| Compound | Space group | Case | Method | Remark | Result | measured |
|---|---|---|---|---|---|---|
| tetragonal Al5P4As (100) surface | I-4 | 17.4 Å slab | DFT-PBEsol | - | surface ionization energy 5.18 eV | - |
| Sn2SO | - | two-dimensional crystal, biaxial strain ε_∥ = -2% | HSE06@PBE | doubtful | ionization energy 5.40 eV | - |
| WMoS2Te2 | - | sheet, +4% biaxial strain in its plane | MS2 | doubtful | ionization energy 5.27 eV | - |
| rhombohedral Hg2AsI (11-20) surface | R3m | 9.0 Å slab | PBE+D3 | - | surface ionization energy 5.12 eV | - |
| β-TaNO (010) surface | P21/c | 7.6 Å slab | DFT-PBE | - | surface ionization energy 3.30 eV | - |
| InGa5Te6 | - | two-dimensional crystal, biaxial strain ε_∥ = +2.4% | DFT (LDA) | - | ionization energy 5.19 eV | - |
| rhombohedral CaMgS2 (11-20) surface | R-3m | 7.7 Å slab | DFT-PBE | - | surface ionization energy 4.81 eV | - |
| α-GeSe | Pnma | sheet, 1 layer | DFT (LDA) | - | surface ionization energy 4.79 eV | GeSe (orthorhombic (GeS-type, Pnma)): surface ionisation energy = 5.47 eV (photoemission) |
| orthorhombic Ge5Si (010) surface | Imm2 | d_slab = 18.2 Å, hydrogen termination | DFT (r2SCAN) | - | surface ionization energy 4.41 eV | - |
| ScSbSe2Te | - | two-dimensional crystal | DFT (LDA) | doubtful | ionization energy 4.85 eV | - |
| BiICl2 | C2/m | (001) surface | optB86b-vdW | - | surface ionization energy 7.03 eV | - |
| rhombohedral CoAuO2 (01-12) surface | R-3m | nonmagnetic calculation | DFT (r2SCAN) | - | surface ionization energy 4.87 eV | - |